Simulation summary

As measured, Ca3Cr2Si3O12 (Ia-3d) has a volume of 10.79 Å³/atom (diffraction). With r²SCAN+U, we obtain for uvarovite (Ca3Cr2Si3O12) a volume of 10.8 Å³/atom. Calculations on Al5AsSb4 (R3m) with GGA-PBEsol yield a lowest optical phonon at the zone centre (negative if imaginary) of 37.46 cm⁻¹, a mean lattice thermal conductivity at 300 K of 26.61 W/(m K), a lattice thermal conductivity across the c axis at 300 K of 28.80 W/(m K) and a mean lattice thermal conductivity at 300 K with a single isotope of each element of 27.03 W/(m K). Calculations on Ni4SiB (Pnma) with r²SCAN yield an absorption of a small sphere in water (400 to 700 nm) of 16 μm²/μm³ and an absorption of a small sphere in water (700 to 1350 nm) of 6.6 μm²/μm³. With r²SCAN+rVV10, we obtain for Na3YPu2Te6 (C2/m) a net moment of 0.00 μB/atom. With r²SCAN with HSE06 band edges, we obtain for S on P's site in ZnP4 (P41212) (site 8b at 0.01 0.9 0.13) an emission width at 300 K (hole capture at charge -1) of 0.33 eV. With DD-RSH-CAM, we obtain for the Si(i) defect in 2H-tungsten disulfide (P63/mmc) a transition level above valence band (+2/+1) of 0.90 eV and a transition level below conduction band (+2/+1) of 0.71 eV. With r²SCAN, we obtain for Si(111) contacted by TiSi, with interfacial Zn an interface energy of 1.32 J/m². With r²SCAN+U, we obtain for SrPuCl4 (C2/c) a sizes of spin moments (with spin-orbit coupling, Pu) of 5.25 μB and a net spin moment (with spin-orbit coupling) of 5.88 μB per formula unit. With r²SCAN, we obtain for Nd2Ga2Se (R-3m) a volume of 24.2 Å³/atom. Calculations on Ba2RhTaO6 (P63/mmc) with r²SCAN yield a mean Bader charge (Ba) of 1.60 e, a mean Bader charge (Rh) of 1.34 e, a mean Bader charge (Ta) of 2.95 e and a mean Bader charge (O) of -1.25 e. With r²SCAN with HSE06 band edges, we obtain for interstitial Pt in beta-Si3N4 (P63/m) (in the growth that favours it most) (remark: further charges may be stable) a formation energy with Fermi level in mid gap of 4.88 eV. Calculations on TaNiSi (F-43m) (at 20 GPa) with vdW-DF3-opt1 (remark: without LO-TO splitting) yield a top optical phonon of 356 cm-1. With r²SCAN, we obtain for FePt5Ag2 (I4/mmm) a site moments (Fe) of 3.54 μB. With PET-MAD-S 1.6 (machine-learned potential), we obtain for Y3Zr3Sb5As (Cm) a bulk modulus of 76 GPa. Calculations on Sn2Te3 (R-3m) with r²SCAN+rVV10 yield a states at Fermi level with spin-orbit coupling of 0.44 per eV per atom. With r²SCAN, we obtain for Bi3TaO7 (P-1) a mean electron mass of 1.50 m_e.